Calculated properties

AlSiSe3 in No. 148 by HSE06 -> calculated Eg 2.58 eV
WMoCSi in Pmm2 by PBEsol -> lowest ω_opt(Γ) (< 0 if imaginary) 121.2 cm⁻¹
Ba2ZnN2 in No. 139 by r2SCAN -> mean atomic volume 22.5 A^3/atom; vs experiment: volume = 22.51 Å³/atom (diffraction)
AlSe (aluminum monoselenide) in No. 12, freestanding sheet, layer count 1 by r2SCAN+D3(BJ) -> cleaving energy 0.22 J/m2
KO3Cl phase II in R3m by PBEsol -> lowest ω_opt(Γ) (< 0 if imaginary) 95.20 cm⁻¹
CdBe(SCN)4 in No. 5 by r2SCAN -> enthalpy of formation -0.03 eV/atom
FePdAs2Se2 in No. 4 by PBEsol -> bulk modulus K 134 GPa
AgNiCl3 in No. 161 by r2SCAN -> bulk modulus K 57 GPa
La2O2Se (lanthanum oxyselenide) in No. 164 by r2SCAN, with faces that a learned potential relaxed and DFT didn't -> E_form of a 5 nm particle from MLFF-relaxed slabs not re-relaxed in DFT -3.253 eV/atom
Ti2NbCN2 in I4/mmm by PBEsol -> elastic modulus C33 685.8 GPa, elastic modulus C44 167.5 GPa, directionally averaged bare plasma frequency 6.478 eV, basal-plane Drude plasma energy ħω_p 7.339 eV, ħω_p,c 4.265 eV, ρ0λ averaged over transport directions 8.255 10⁻¹⁶ Ω m²
ZrVN2 in No. 166 by PBEsol -> lowest ω_opt(Γ) (< 0 if imaginary) 163.0 cm⁻¹
beta-strontium disilicide by PET-OMAD-S (machine-learned potential) -> bulk modulus K 55 GPa; vs experiment: SrSi2 (SrSi2 type, P4332): bulk modulus = 50.3 GPa
TaNbCN in Pmm2 by r2SCAN -> lowest ω_opt(Γ) (< 0 if imaginary) 162.4 cm⁻¹
Pa2As3Se in No. 129 by r2SCAN -> volumetric mass density 9.49 g/cm³, ΔE vs. competing phases 19 meV per atom, atomisation energy per atom 5.17 eV/atom, density of states at the Fermi level 0.48 per eV per atom
LuHfW3Re in No. 160 by r2SCAN -> net spin moment 0.00 μB per atom
Sr2PdO3 in No. 71 by r2SCAN+rVV10 -> bulk modulus K 114 GPa